According to DFT-HSE06, Eu<sub>2</sub>YbWO<sub>6</sub> (C2/m, no. 12) has a theoretical band gap of 0.88 eV. According to revPBE+D3, manganese phosphorus triselenide (R-3, no. 148) (remark: D3 may have made this false) has a spin moment of Mn of 4.12 μB. Measurements on it find an ordered moment of 4.666 μB (layered rhombohedral, powder, for Mn, 15 K, neutron magnetic PDF). According to DFT-r2SCAN, Cu<sub>16</sub>Fe<sub>8</sub>CrSi<sub>7</sub>Se<sub>32</sub> (C2, no. 5) has a volume of 21.1 Å³ per atom. At the DFT-r2SCAN level, Ru<sub>2</sub>Rh<sub>5</sub>Pt<sub>5</sub> (C2/m, no. 12) shows a states at Fermi level with spin-orbit coupling of 1.28 per eV per atom and a cohesive energy with spin-orbit coupling of 5.36 eV/atom. According to DFT-r2SCAN, neutral antisite strontium on the barium sublattice (SrBa) (next to 1 Ba, 12 Mg and 3 Sr) in ordered Ba<sub>0.75</sub>Sr<sub>0.25</sub>Mg<sub>2</sub> (P3m1, no. 156) (36-atom supercell) has a mean outward shift of the defect site's first shell of neighbours of -0.032 Å and a largest shift of a host atom of 0.054 Å. According to PBE0, SnNb2O6 (C2/c) has a theoretical band gap of 3.20 eV. As measured, it has an optical gap of 2.3 eV (powder, diffuse reflectance). At the HSE06 with spin–orbit coupling level, negative charge carriers (e⁻) in yttrium indium oxide (Pnma, no. 62) shows a highest power factor over relaxation time (600 K) of 7.1 ×10¹⁰ W/(m K² s) and a highest power factor over relaxation time (900 K) of 13 ×10¹⁰ W/(m K² s). At the DFT-HSE06 level, Ca<sub>2</sub>MgS<sub>3</sub> (Immm, no. 71) shows a theoretical least direct gap of 4.28 eV and a theoretical band gap with spin-orbit coupling of 3.64 eV. According to HSE06+D3(BJ), C6H22Br4N2Sn (P-1) (at 1 GPa) has a volume of 10.6 Å³ per atom. According to DFT-r2SCAN, Ba<sub>2</sub>ZnBi<sub>2</sub> (Ibam, no. 72) (uniaxial strain ε = +1.2% along [010]) has a theoretical smallest direct gap of 0.624 eV. At the r2SCAN+rVV10 level, Pm-3m ScPt(110) on R-3m CuInO2(01-12) shows a shortest distance across of 1.97 Å and an interface dipole of -0.35 eV. According to DFT-r2SCAN, Rb substituting for Sr in Sr2AlNbO6 (Fm-3m) (1 in 8) has a lattice constant a of 7.805 Å, a mean distance from the doped site to its 12 nearest neighbours of 2.825 Å and a change in volume per atom of 0.663 %.